{"compound": "monoclinic PbCo2(HPO3)3", "space_group": "Cm", "method": "r²SCAN+U", "Curie Weiss temperature [K]": -16}
{"compound": "tetragonal SrNiRhGe2", "space_group": "P4/nmm", "method": "DFT (r2SCAN)", "field gradient Vzz (Ni) [×10²¹ V/m²]": -3.40, "field gradient's asymmetry (Ni)": 0.00, "quadrupole coupling size (Ni) [MHz]": 13.3, "highest NQR line (Ni) [MHz]": 6.67}
{"compound": "orthorhombic barium nitridoborate", "space_group": "P212121", "method": "DFT (r2SCAN)", "elastic constant (C44) [GPa]": 15.7, "elastic constant (C55) [GPa]": 34.9, "elastic constant (C66) [GPa]": 23.6}
{"compound": "A15 Ti3Ir", "experiment": "volume 15.64 Å³/atom (diffraction)", "method": "MS2", "volume [Å³/atom]": 15.5}
{"compound": "rhombohedral BaNbF6", "space_group": "R-3m", "method": "r²SCAN shifted to the HSE06 gap", "calculated onset above band gap [eV]": 0.10, "onset of direct absorption at 10 per μm [eV]": 8.31, "direct absorption at 589 nm [per μm]": 0.00, "efficiency of an ideal solar cell 0.5 μm thick by direct absorption [%]": 2.3}
{"compound": "tetragonal AgGaS2 (101) on an α-Ge3N4 (10-10) substrate", "method": "r²SCAN+rVV10 with HSE06 band edges", "valence offset (film less substrate) [eV]": 0.317, "conduction offset (film less substrate) [eV]": -1.23}
{"compound": "L12 titanium trialuminide", "system": "[110] axis strained by +1%, remaining dimensions unchanged", "method": "vdW-DF3-opt1", "lowest optical phonon at the zone centre (negative if imaginary) [cm⁻¹]": 249.6}
{"compound": "wulfenite (PbMoO4)", "space_group": "I41/a", "experiment": "thermal conductivity 1.5 W/(m K) (scheelite, single crystal, 298 K)", "method": "Boltzmann equation in r²SCAN", "share of the lattice thermal conductivity that is tunnelling between modes at 300 K by the Boltzmann equation in r2SCAN [%]": 24.49, "ratio of the best direction's lattice thermal conductivity to the worst's at 300 K by the Boltzmann equation in r2SCAN": 1.13, "lattice thermal conductivity in its worst direction at 300 K by the Boltzmann equation in r2SCAN [W/(m K)]": 1.24, "mean width of the phonons, as a share of their frequency, at 300 K by the Boltzmann equation in r2SCAN [%]": 4.65, "mean lattice thermal conductivity at 300 K by the Boltzmann equation in r2SCAN [W/(m K)]": 1.35, "mean lattice thermal conductivity in r2SCAN at 300 K in grains of 20 nm [W/(m K)]": 1.04}
{"compound": "monoclinic LaMnInS3", "space_group": "P21/m", "method": "r²SCAN+rVV10", "hole mass (at 4° from [10−1]) [m_e]": 1.0, "hole mass (at 19° from [101]) [m_e]": 2.0, "hole mass (along b) [m_e]": 3.5}
{"compound": "AgHg2BSe4", "space_group": "I-4", "method": "hybrid DFT (HSE06)", "remark": "doubtful: it includes the strain energy of another functional's geometry", "formation energy [eV/atom]": -0.21}
{"compound": "tetragonal Zr4Ru5In", "space_group": "P4/mmm", "method": "DFT (r2SCAN)", "mean interband ε2 from 800 to 2500 nm": 22}
{"compound": "monoclinic Ga2Al2AsSb3", "space_group": "C2", "method": "DFT (r2SCAN)", "hole mass (harmonic mean over directions) [m_e]": 0.157, "shear modulus (Hill average) [GPa]": 35.93, "Young's modulus (Hill average) [GPa]": 89.55, "Poisson's ratio (Hill average)": 0.246, "Vickers hardness (empirical estimate) [GPa]": 5.426}
{"compound": "Cd2NiTeO6", "space_group": "P21/c", "method": "r²SCAN+U", "mean Bader charge (Cd) [e]": 1.37, "mean Bader charge (Ni) [e]": 1.40, "mean Bader charge (Te) [e]": 3.39, "mean Bader charge (O) [e]": -1.25}
{"compound": "monoclinic CsAg(NO3)2", "space_group": "C2/m", "method": "DFT (r2SCAN)", "mean Bader basin volume (Cs) [Å³]": 36.5, "mean Bader basin volume (Ag) [Å³]": 20.8, "mean Bader basin volume (N) [Å³]": 5.1, "mean Bader basin volume (O) [Å³]": 14.9}
{"compound": "orthorhombic ZnScInTe3", "space_group": "Pnma", "method": "r²SCAN+rVV10", "electrons per atom (filled shells, Zn 3d)": 10, "band centre from the valence band top (filled shells, Zn 3d) [eV]": -7.56, "electrons per atom (filled shells, Sc 3d)": 1.7, "band centre from the valence band top (filled shells, Sc 3d) [eV]": -2.55, "electrons per atom (filled shells, In 5s)": 1.9, "band centre from the valence band top (filled shells, In 5s) [eV]": -3.67}
{"compound": "orthorhombic BaCaZn2", "space_group": "Amm2", "method": "DFT (r2SCAN)", "unscreened plasma energy of free electrons [eV]": 3.42, "least unscreened plasma energy over polarisations [eV]": 1.78, "lowest plasmon [eV]": 9.72, "plasmonic quality −ε1/ε2 at 633 nm": 0.70, "sunlight absorbed by an opaque piece [%]": 38, "daylight through a 10 nm film [%]": 44}
{"compound": "monoclinic Cd2Sn2As3P (201)", "space_group": "C2", "method": "r²SCAN+rVV10", "surface energy [J/m2]": 0.75}
{"compound": "Hf3N4", "space_group": "R-3m", "method": "DFT (r2SCAN)", "formation energy [eV/atom]": -1.79}
{"compound": "cubic Ta2Os3IrZn2", "space_group": "Pn-3m", "system": "gap: HSE06, wavelength: 405, period: 100, width: 30, height: 150", "method": "Meep, on r²SCAN", "wire-grid extinction ratio at 405 nm [dB]": 53.3, "wire-grid transmittance at 405 nm [%]": 60}
{"compound": "tetragonal CaMn(SeO4)2", "space_group": "I-4m2", "method": "r²SCAN+U", "field gradient Vzz (Ca) [×10²¹ V/m²]": -0.33, "field gradient's asymmetry (Ca)": 0.00, "quadrupole coupling size (Ca) [MHz]": 0.323, "highest NQR line (Ca) [MHz]": 0.069, "field gradient Vzz (Mn) [×10²¹ V/m²]": -1.47, "field gradient's asymmetry (Mn)": 0.00}
{"compound": "orthorhombic CaAl2SiN4", "space_group": "Pmn21", "method": "r²SCAN shifted to the HSE06 gap", "onset of direct absorption at 1 per μm [eV]": 5.15, "calculated onset above band gap [eV]": 0.61, "onset of direct absorption at 10 per μm [eV]": 5.54, "direct absorption at 589 nm [per μm]": 0.00, "efficiency of an ideal solar cell 0.5 μm thick by direct absorption [%]": 0.0}
{"compound": "monoclinic Sr2Cu(PO4)2", "space_group": "C2/m", "system": "calculated at 600 K", "method": "DFT (r2SCAN)", "frequency below which heat is carried in 100 nm grains (50%) [cm-1]": 71, "frequency below which heat is carried in 100 nm grains (90%) [cm-1]": 439}
{"compound": "monoclinic Sb3N5", "space_group": "C2/c", "method": "PET-MAD-S 1.6 (machine-learned potential)", "lowest optical phonon at the zone centre (negative if imaginary) [cm⁻¹]": -195.1}
{"compound": "glassy Ni0.78B0.22", "method": "DFT (r2SCAN)", "remark": "a learned potential made the glass", "harmonic heat capacity (500 K) [J/(g K)]": 0.487, "harmonic heat capacity (600 K) [J/(g K)]": 0.496}
{"compound": "La3InSb", "space_group": "Fmmm", "method": "r²SCAN+rVV10", "sizes of spin moments (with spin-orbit coupling, La) [μB]": 0.16, "net spin moment (with spin-orbit coupling) [μB per formula unit]": 1.12}
{"compound": "trigonal Sc2Pd3Sn", "space_group": "P-3m1", "method": "DFT (r2SCAN)", "states at Fermi level with spin-orbit coupling [per eV per atom]": 0.48}
{"compound": "tetragonal Pd5Pt4Ga4", "space_group": "I4/m", "method": "DFT (r2SCAN)", "bulk modulus [GPa]": 175}
{"compound": "tetragonal Ba4As2Te", "space_group": "I-42d", "system": "light: 638, lifetime: 1, gap: HSE06, bands: semilocal", "method": "a photovoltaic cell's simulation (drift-diffusion, with HSE06's gap and AMSET on r²SCAN's bands)", "cell efficiency under the laser at 638 nm [%]": 47.8, "open-circuit voltage under the laser at 638 nm [V]": 1.21, "short-circuit current per watt under the laser at 638 nm [mA/W]": 488, "fill factor under the laser at 638 nm [%]": 81}
{"compound": "tetragonal MgZrPd2Sb2", "space_group": "I-42d", "system": "calculated at 600 K", "method": "DFT (r2SCAN)", "frequency below which heat is carried (50%) [cm-1]": 47, "frequency below which heat is carried (90%) [cm-1]": 100}
{"compound": "rhombohedral Sc4PdPt2", "space_group": "R-3m", "method": "DFT (r2SCAN)", "plasma frequency [eV]": 3.38, "rms Fermi velocity [×10⁵ m/s]": 4.15, "resistivity times mean free path [×10⁻¹⁶ Ω m²]": 18.6, "lowest plasma frequency [eV]": 3.23, "highest plasma frequency [eV]": 3.46, "resistivity times mean free path along best axis [×10⁻¹⁶ Ω m²]": 17.8}
{"compound": "hexagonal hafnium(III) nitride", "space_group": "P63/mmc", "method": "DFT (r2SCAN)", "nearest neighbours (Hf–N) [Å]": 2.22}
{"compound": "LaIr2GaGe", "space_group": "P4/nmm", "method": "DFT (r2SCAN)", "field gradient Vzz (La) [×10²¹ V/m²]": 3.86, "field gradient's asymmetry (La)": 0.00, "quadrupole coupling size (La) [MHz]": 19.2, "highest NQR line (La) [MHz]": 4.12, "field gradient Vzz (Ga) [×10²¹ V/m²]": -2.94, "field gradient's asymmetry (Ga)": 0.00}